DFT results

GAM predicts that NiAs-type IrSn (under 3 GPa pressure) has a lowest optical phonon at the zone centre (negative if imaginary) of 107.2 cm⁻¹.
r2SCAN predicts that gadolinium oxide (Gd2O3) (C2/m) (using the In2O3 cell parameters) (remark: without LO-TO splitting) has a top optical phonon of 726 cm-1. In the lab, unstrained Gd2O3 (Ia-3) shows a highest zone-centre phonon of 569 cm⁻¹ (powder, Raman).